First-principles data

La₂Al₂SeS₃ [Cm] was studied in GGA-PBEsol, where its volume equals 22.1 Å³/atom.
Within r2SCAN+rVV10, WTe2 [P-6m2] is found to have a volume of 26.3 Å³/atom.
Within r2SCAN+rVV10, C14H15NO5 [P1] is found to have a volume of 8.5 Å³/atom. Experiment gives it a volume of 8.97 Å³/atom (223 K, diffraction).
Within GGA-PBEsol, La₃ZnIn₂ [P4/mmm] ((001) in-plane biaxial strain of +0.75%) is found to have a volume of 28.1 Å³/atom.
Within r²SCAN, Ba₁₁(CN₂)₂N₆ [Pnn2] is found to have a volume of 23.6 Å³/atom.
V₈Rh [I4/mmm] was studied in r²SCAN, where its volume equals 13.2 Å³/atom.
Within r²SCAN, BaPt₆Ga₄ [P-6m2] is found to have a volume of 17.1 Å³/atom.
Ra4TiO6 [Amm2] was studied in r²SCAN, where its volume equals 19.1 Å³/atom.
Within GGA-PBEsol, C15 TiCo₂ [Fd-3m] is found to have a volume of 11.7 Å³/atom. In the lab, it shows a volume of 12.55 Å³/atom (diffraction).
Within GGA-PBEsol, ordered Ga₀.₂₅Al₀.₇₅N [Cm] is found to have a volume of 10.7 Å³/atom.
Within r²SCAN, Ba3Pt3AlZn2In3 [Cm] is found to have a volume of 26.7 Å³/atom.
Sc₂In₂As₃F₃ [C2] was studied in r²SCAN, where its volume equals 22.0 Å³/atom.
Ba₈P₅At [I-4] was studied in r2SCAN+rVV10, where its volume equals 34.6 Å³/atom.
Within r²SCAN, LaScMgZn [P4mm] is found to have a volume of 24.7 Å³/atom.
Ni3Ir [Cmmm] was studied in r²SCAN, where its volume equals 11.7 Å³/atom.
Fe₂Ti₃W(PO₄)₆ [P1] was studied in r2SCAN+U, where its volume equals 12.5 Å³/atom.